DFT results

Formula; Symmetry; System; Theory; Remark; Result; experimental value
NaYI4O12; #9; -; r2SCAN+rVV10; without LO-TO splitting; highest Γ-point phonon frequency 844 cm^-1; -
TcTiPb2O6; #30; -; r2SCAN meta-GGA; -; calculated direct band gap 1.52 eV; -
CaAl2Si2-type Mg2BaAs2; -; -; GGA-PBEsol; -; "lowest optical phonon frequency at Γ (imaginary shown as negative) 91.52 cm^-1; mean phonon thermal conductivity κ_ph at a temperature of 300 K 5.737 W/(m·K); in-plane (⊥ c) lattice thermal conductivity at 300 K 6.102 W/(m·K); lattice thermal conductivity κ_L along c at 300 K 5.007 W/(m·K); Tr(κ_L)/3 at 300 K with zero isotopic mass variance 5.808 W/(m·K)"; -
CaICl; #164; -; r2SCAN+rVV10; -; "mass density 3.35 g/cm³; cohesive energy of the solid 3.95 eV atom⁻¹"; -
InPdBa; #198; -; GGA-PBEsol; -; "Allen–Dynes logarithmic average frequency 5.5 meV; clean-limit London penetration depth 84 nm; intrinsic coherence length ξ_0 1063 nm; λ⟨ω²⟩ 31 meV²"; -
Al5AgS8; #166; -; r2SCAN meta-GGA; -; "mass density 3.19 g/cm³; cohesive energy of the solid 4.21 eV atom⁻¹"; Ag0.5Al2.5S4 (alloy, spinel, Fd-3m): density = 3.26 g/cm³ (X-ray density)
KBrF6; #166; -; HSE06 hybrid DFT; -; calculated direct band gap 5.00 eV; -
Ti3La3Ba2O12; #123; -; GGA-PBE; -; net spin moment 0.05 μ_B/atom; -
MoCr2Li3O6; #12; -; r2SCAN+rVV10; -; "mass density 4.91 g/cm³; energy above the convex hull of competing phases 61 meV/atom; cohesive energy of the solid 5.25 eV atom⁻¹"; -
AlCaSiH; #156; -; PBEsol on HSE06 bands + SOC; doubtful: the k-mesh, or the interpolation on it, may be too coarse; "300 K electron mobility averaged over x, y and z 161.6 cm²/(V s); basal-plane electron mobility at 300 K 219.8 cm²/(V s); μ_n (∥ c, T = 300 K) 45.12 cm²/(V s)"; -
rock-salt TaC; #225; biaxial ε_∥ = +1.6%, (001) plane; DFT-LDA; -; "basal-plane ρλ 7.022 10⁻¹⁶ Ω m²; ρλ product along [001] 6.963 10⁻¹⁶ Ω m²; E(ε) − E(0) 14.26 meV/atom; average in-plane normal stress (+ tensile, − compressive) 12.93 GPa"; -
double perovskite TaAlCa2O6; -; -; HSE06 hybrid DFT; -; calculated energy gap 5.88 eV; -
cubic CdF2; -; uniaxially strained by -2% along [001]; GGA-PBE; -; cell volume per atom 13.6 Å3/atom; unstrained CdF2 (Fm-3m): volume = 13.03 Å³/atom (diffraction)
MoF4; #69; -; r2SCAN+U; -; net spin moment 0.00 μ_B/atom; -
HfSrO3; #99; -; SevenNet-l3i5+D3(BJ) (machine-learned potential); doubtful; cell volume per atom 14.0 Å3/atom; -
AlMn5Ge2B; #63; -; r2SCAN meta-GGA; -; "mass density 6.71 g/cm³; energy above the convex hull of competing phases 80 meV/atom; cohesive energy of the solid 3.94 eV atom⁻¹; electronic DOS g(E_F) 0.45 per eV per atom"; -
BaHI; #129; -; r2SCAN+rVV10; -; "pressure derivative of the average refractive index (dn/dP) 25.46 10⁻³ per GPa; largest stress-optical coefficient 9.66 per TPa; largest longitudinal-mode acousto-optic figure of merit 34.23 10⁻¹⁵ s³/kg; Brillouin figure (n⁷p²/ρv)_max 340 10⁻⁹ m² s/kg"; -
B1 CaS; -; under an applied pressure of 3 GPa; PBE+D3; -; cell volume per atom 21.7 Å3/atom; CaS (Fm-3m) at ambient pressure: volume = 23.03 Å³/atom (diffraction)
cubic SnNb3; -; -; r2SCAN meta-GGA; -; "lattice parameter a 5.302 Å; mass density 8.857 g/cm³; average distance from each atom to its closest neighbor 2.729 Å"; a = 5.289 Å (beta-W type, polycrystal, X-ray diffraction), density = 8.92 g/cm³
GaIn2Se3; #8; isolated sheet, number of layers: 2; DFT-LDA; -; calculated E_g^dir 0.949 eV; -
Si4B28O29S14; #1; -; r2SCAN+rVV10; -; cell volume per atom 12.4 Å3/atom; -
rock-salt NaCl; Fm-3m; -1.5% biaxial strain in the (001) plane; r2SCAN meta-GGA; -; lowest optical phonon frequency at Γ (imaginary shown as negative) 169.2 cm^-1; -
TiFeBa2O6; #166; -; r2SCAN meta-GGA; -; "mass density 5.89 g/cm³; energy above the convex hull of competing phases 0 meV/atom; cohesive energy of the solid 5.88 eV atom⁻¹"; -
TaCu3Se4; #215; -; GLLB-SC; -; calculated energy gap 2.58 eV; band gap = 2.35 eV (sulvanite)
Cs2GeI4Br2; #44; -; r2SCAN meta-GGA; -; cell volume per atom 41.5 Å3/atom; -
AlGa2P3; #156; -; HSE06@PBE; -; calculated E_g^dir 2.842 eV; -
SnBrF; #62; -; r2SCAN meta-GGA; -; ε_∞ (r2SCAN) 4.36; -
Al2SbP; #156; -; GGA-PBEsol; doubtful; "linear thermal expansivity normal to the c-axis at 300 K 3.744 ×10⁻⁶ K⁻¹; c-axis coefficient of thermal expansion (CTE) at 300 K 2.008 ×10⁻⁶ K⁻¹"; -
O3-ScNaO2; -; biaxial ε_∥ = +1%, (0001) plane; GGA-PBEsol; -; "lowest optical phonon frequency at Γ (imaginary shown as negative) 163.1 cm^-1; mean phonon thermal conductivity κ_ph at a temperature of 300 K 10.12 W/(m·K); in-plane (⊥ c) lattice thermal conductivity at 300 K 12.55 W/(m·K); Tr(κ_L)/3 at 300 K with zero isotopic mass variance 10.12 W/(m·K)"; -
wurtzite SiC; -; initialized in the wurtzite phase; GGA-PBEsol; -; "lowest optical phonon frequency at Γ (imaginary shown as negative) 253.3 cm^-1; mean phonon thermal conductivity κ_ph at a temperature of 300 K 485.1 W/(m·K); in-plane (⊥ c) lattice thermal conductivity at 300 K 508.3 W/(m·K); lattice thermal conductivity κ_L along c at 300 K 438.5 W/(m·K); Tr(κ_L)/3 at 300 K with zero isotopic mass variance 549.2 W/(m·K)"; "SiC (4H, P63mc): thermal conductivity = 4.9 W/(cm K), or 490 W/(m K) (298 K, high purity); SiC (6H, P63mc): thermal conductivity = 4.9 W/(cm K) (in the basal plane, 298 K), thermal conductivity = 273 W/(m K) (single crystal, along c, 300 K, semi-insulating)"
Co2La6Sr3N9; #139; -; r2SCAN meta-GGA; -; calculated energy gap 0.00 eV; -
HgCdAsI; P212121; -; the learned potential PET-MAD, at its own relaxed structure and not DFT's; -; "V_0 (MLIP-relaxed structure) 35.27 Å3/atom; MLIP formation energy (MLIP-relaxed structures) -0.354 eV atom⁻¹; energy relative to competing phases from a machine-learning potential at its own optimized geometries -25 meV/atom"; -